Simulation summary

a learned potential, at 300 K with vibrations, on a structure that the potential relaxed and DFT didn't run on Al2 Ge2 La1 (space group P-3m1, #164) finished: volume at 300 K with vibrations by a learned potential = 22.44 Å³ per atom; vs measured: volume 22.43 Å³/atom (diffraction)